crystal; symmetry; system; functional; remark; result; lab value
full-Heusler YPd₂Sn; -; under an applied pressure of 7.5 GPa; PET-OMAD-S (machine-learned potential); -; V/N 18 Å³ per atom; YPd2Sn (Fm-3m) at ambient pressure: volume = 18.96 Å³/atom (diffraction)
KYPd₆Se₈; Pm3̄; -; r2SCAN; -; formation energy -0.7 eV atom⁻¹; -
Ag4ICl3; I-42m; -; r2SCAN+rVV10; -; "energy above the ground-state hull 76 meV/atom; atomisation energy per atom 2.75 eV atom⁻¹; D_calc 4.92 g/cm^3; formation energy with SOC -0.489 eV atom⁻¹"; -
indium orthoniobate; Cmmm; -; HSE06; -; "high-frequency dielectric constant ε∞ 4.66; optical refractive index 2.16; birefringence δ 0.334; reflectivity below the band gap 0.135; optical polarizability 9.73 Å³ per formula unit"; -
Fe3Ni5; R-3m; -; PBEsol; -; "electronic density of states near the Fermi level (within about 0.2 eV) 0.887 states/eV per atom; spin polarization near EF -48.21 %; GH 97.54 GPa; VRH-averaged elastic modulus E 253.6 GPa; C11 363.6 GPa; C12 148.3 GPa"; -
Na₂PuBr₅; Cmcm; -; r2SCAN+rVV10; -; hole effective mass along the a axis 27 m_e; -
CaAu₂Ge₂; I4/mmm; -; r2SCAN; -; "mean Bader charge on calcium atoms 1.46 e; mean Bader charge on gold atoms -0.70 e; mean Bader charge on germanium atoms -0.03 e"; -
InGaZnO₄ glass; -; Se replacing Ga; HSE06; "this method failed its lab check; a learned potential made the glass"; SD of the (+2/+1) level above EV over sites 0.27 eV; -
Cu₂AuGe₄; C2/m; -; r2SCAN; -; "unscreened Drude plasma frequency ħω_p 7.60 eV; minimum unscreened plasma energy over polarizations 7.07 eV; lowest plasmon frequency 16.33 eV; LSPR quality factor −ε′/ε″ (λ = 633 nm) 0.71; solar-weighted absorptance of an optically thick sample 22 %; visible transmittance T_vis at a film thickness of 10 nm 14 %"; -
CsCeSn2Br8; P-1; -; HSE06; -; theoretical direct band gap 3.87 eV; -
PbGe₂Si₅; R3m; -; SevenNet-l3i5 (machine-learned potential); without LO-TO splitting; highest-frequency Γ mode without LO–TO splitting 429 1/cm; -
Sr₂MgPt₃Sn₄; P4̄m2; -; r2SCAN; -; "electron occupation of the 5d subshell per platinum atom 9.2; EF-referenced center of mass of the occupied Pt 5d partial DOS -3.34 eV; electron occupation of the 5s subshell per tin atom 1.5; EF-referenced center of mass of the occupied Sn 5s partial DOS -7.63 eV; electron occupation of the 5p subshell per tin atom 3.2; EF-referenced center of mass of the occupied Sn 5p partial DOS -2.87 eV"; -
Bi₂Sb₄O₈Te; P1̄; -; r2SCAN; -; frequency of the lowest Γ-point optical mode (negative values denote imaginary frequencies) 35.79 1/cm; -
Ca₂MgAs₂; Cmc2₁; O replacing As, site at 0 0.18 0.75, multiplicity 4, Wyckoff letter a; HSE06; -; "donor level (+1/0) above Ev 1.57 eV; donor level (+1/0) below Ec 0.33 eV; acceptor level (0/-1) above Ev 1.61 eV; acceptor level (0/-1) below Ec 0.28 eV"; -
ZnCdTe₂; Pmc2₁; -; PET-OMat-S (machine-learned potential); -; V/N 33 Å³ per atom; -
C₅H₈CuO₅; P2₁/c; -; r2SCAN+rVV10; -; K0 25 GPa; -